When CuPdScO4 (space group Imma) is calculated with r2SCAN shifted to the HSE06 gap, the refractive index at long wavelengths is 3.66, the electronic permittivity is 13.4, the refractive index at 589 nm is 3.22, the birefringence at long wavelengths is 0.873, the birefringence at 589 nm is 1.868 and the onset of direct absorption at 1 per μm is 1.09 eV.

We ran r2SCAN+rVV10 on amorphous Si56La36Al8 oxynitride with 15% N (remark: a learned potential made the glass; this method failed its lab check; its conductivities tend to be low) and found that its Allen-Feldman thermal conductivity (100 K) is 0.355 W/(m K), its Allen-Feldman thermal conductivity (150 K) is 0.479 W/(m K), its Allen-Feldman thermal conductivity (200 K) is 0.567 W/(m K), its Allen-Feldman thermal conductivity (250 K) is 0.631 W/(m K), its Allen-Feldman thermal conductivity (400 K) is 0.743 W/(m K) and its Allen-Feldman thermal conductivity (500 K) is 0.783 W/(m K).

When Sr2PdO3 (strontium palladium oxide) (space group C2/c) is calculated with r2SCAN meta-GGA, the calculated band gap is 0.88 eV.

When ordered Cd0.875Hg0.125Se0.875Te0.125 (space group P3m1) is calculated with MN12-SX, the calculated band gap is 0.62 eV.

We ran r2SCAN meta-GGA on the (001) surface of Na5C8S2 (space group Imm2) (same orientation, cut at a different position) and found that its surface energy is 0.22 J/m2.

We ran r2SCAN meta-GGA on SrCr2O7 (strontium chromium oxide) (space group P42/nmc) and found that its r2SCAN gap without the coupling is 2.79 eV.

When Cr2Fe (space group P-1) is calculated with r2SCAN meta-GGA, the net magnetic moment is 0.00 μB/atom.

When SrGeSeO6 (space group P312) is calculated with r2SCAN meta-GGA, the electron mass (in the ab plane) is 0.57 m_e and the electron mass (along c) is 0.73 m_e.

When the Rh-Ir-Ga compound RhIr2Ga4 (space group I4/mmm) is calculated with r2SCAN meta-GGA, the formation energy is -0.46 eV/atom.

When natrolite (Na2Al2Si3O10·2H2O) is calculated with r2SCAN meta-GGA, the calculated least direct gap is 5.27 eV.

When MgPtO3 (space group Cmcm) is calculated with r2SCAN meta-GGA, the nearest neighbours (Pt–O) is 2.00 Å and the nearest neighbours (Mg–O) is 2.03 Å.

When a vacancy on the Te sublattice in Te4O9 (space group R-3) (18f site at (0.02, 0.28, 0.58), in equilibrium with the host's decomposition products) is calculated with r2SCAN+rVV10 with HSE06 band edges (remark: further charges may be stable), the formation energy with Fermi level at valence band top (charge -2) is 8.94 eV, the formation energy with Fermi level at valence band top (charge -3) is 11.31 eV and the formation energy with Fermi level at valence band top (charge -4) is 13.33 eV.

We ran DD-RSH-CAM on a Pm substitutional on Cu in CuBaSF (space group P4/nmm) (remark: 4f levels left out) and found that its transition level above valence band (-1/-2) is 3.26 eV and its transition level below conduction band (-1/-2) is 0.48 eV.

When C8H18BrLiN2O4 (space group Fdd2) is calculated with r2SCAN+rVV10 shifted to the HSE06 gap, the onset of direct absorption at 1 per μm is 5.93 eV, the calculated onset above band gap is 0.05 eV, the onset of direct absorption at 10 per μm is 6.21 eV, the direct absorption at 589 nm is 0.00 per μm and the efficiency of an ideal solar cell 0.5 μm thick by direct absorption is 0.0 %.

When Rb2SrCdAs2 (space group P-4m2) is calculated with r2SCAN meta-GGA, the density is 4.280 g/cm³, the mean distance to the nearest neighbour is 3.186 Å, the lattice constant a is 4.960 Å, the lattice constant c is 8.214 Å and the mean distance from the Sr site to its 4 nearest neighbours is 2.986 Å.

We ran r2SCAN meta-GGA on Ca2Au3Al4Si (calcium gold aluminum silicide) (space group P-4m2) and found that its plasma frequency is 5.22 eV, its rms Fermi velocity is 7.14 ×10⁵ m/s, its resistivity times mean free path is 13.4 ×10⁻¹⁶ Ω m², its lowest plasma frequency is 3.74 eV, its highest plasma frequency is 5.82 eV and its resistivity times mean free path along best axis is 10.9 ×10⁻¹⁶ Ω m².

We ran rVV10 on C20H18 (space group C2) and found that its calculated band gap is 2.79 eV.

When ErScO2 (erbium scandium oxide) (space group R-3m) is calculated with PET-OMat-S (machine-learned potential), the lowest optical phonon at the zone centre (negative if imaginary) is 144.8 cm⁻¹.

We ran HSE06 hybrid DFT on RbSm2CuS4 (rubidium samarium copper sulfide) (space group Cmcm) and found that its volume is 24.7 Å³/atom. When it is measured, the volume is 24.17 Å³/atom (diffraction).

When ilmenite SnMgO3 is calculated with r2SCAN meta-GGA, the bulk over shear modulus is 1.89, the longitudinal sound speed is 6.97 km/s, the transverse sound speed is 3.88 km/s, the mean sound speed is 4.32 km/s, the Debye temperature is 573 K and the minimum lattice thermal conductivity is 1.6 W/(m K).

We ran r2SCAN meta-GGA on Zr6SrO2F22 (space group P63mc) and found that its hole mass (in the ab plane) is 34 m_e.

We ran DD-r2SCANH with spin-orbit coupling on gamma-In2Se3 and found that its excess of the least direct gap over the band gap by DD-r2SCANH is 0.00 eV.

We ran r2SCAN meta-GGA on Sr3MgSi2O8 (space group P-3m1) and found that its electrons per atom (filled shells, Si 3p) is 0.9, its band centre from the valence band top (filled shells, Si 3p) is -3.51 eV, its electrons per atom (filled shells, O 2p) is 5.3 and its band centre from the valence band top (filled shells, O 2p) is -2.04 eV.

We ran r2SCAN+rVV10 with HSE06 band edges on a S interstitial in GeSb4S7 (space group P21/m) (under the most favorable growth conditions for the defect) (remark: further charges may be stable) and found that its formation energy with Fermi level at valence band top (charge +2) is 0.50 eV, its formation energy with Fermi level at valence band top (charge +1) is 1.09 eV, its formation energy with Fermi level at valence band top (charge 0) is 1.52 eV, its formation energy with Fermi level at valence band top (charge -1) is 2.92 eV and its formation energy with Fermi level at valence band top (charge -2) is 3.42 eV.

We ran HSE06 hybrid DFT on AcScMoO6 (space group P312) and found that its calculated least direct gap is 3.87 eV, its calculated band gap with spin-orbit coupling is 3.81 eV and its calculated least direct gap with spin-orbit coupling is 3.81 eV.

When Y4CS3 (space group Cmmm) is calculated with r2SCAN meta-GGA, the elastic constant (C44) is 56.8 GPa, the elastic constant (C55) is 101 GPa and the elastic constant (C66) is 52.4 GPa.

We ran HSE06 hybrid DFT on shandite-type SnInCo3S2 and found that its calculated band gap is 0.00 eV.

When the Sr-Au-Zn-Al compound Sr3Au4Zn2Al2 (space group P-3m1) is calculated with r2SCAN meta-GGA, the mean Bader basin volume (Sr) is 19.7 Å³, the mean Bader basin volume (Au) is 36.5 Å³, the mean Bader basin volume (Zn) is 20.8 Å³ and the mean Bader basin volume (Al) is 12.2 Å³.

We ran r2SCAN meta-GGA on the Hf-Ti-In compound Hf4TiIn3 (space group P4/mmm) and found that its colour CIELAB (L*) is 75, its colour CIELAB (a*) is 0.00, its colour CIELAB (b*) is -1 and its colour CIELAB (C*) is 1.

We ran r2SCAN meta-GGA on Sr16Ru15O48 (strontium ruthenium oxide) (space group P-1) and found that its elastic constant (C44) is 72.4 GPa, its elastic constant (C55) is 72.5 GPa, its elastic constant (C66) is 68.8 GPa, its elastic constant (C14) is 1.1 GPa, its elastic constant (C15) is -1.3 GPa and its elastic constant (C16) is -1.1 GPa.

When RbNaAuH3 (rubidium sodium gold hydride) (space group P63/mmc) is calculated with r2SCAN meta-GGA, the mean electron effective mass is 0.61 m_e.

We ran Boltzmann equation in the hybrid HSE06 on ilmenite-type MnSnO3 (space group R-3) (temperature: 300) (remark: without scattering by spins) and found that its mean lattice thermal conductivity at 300 K by the Boltzmann equation in HSE06 is 8.04 W/(m K), its lattice thermal conductivity in its worst direction at 300 K by the Boltzmann equation in HSE06 is 6.61 W/(m K) and its ratio of the best direction's lattice thermal conductivity to the worst's at 300 K by the Boltzmann equation in HSE06 is 1.33.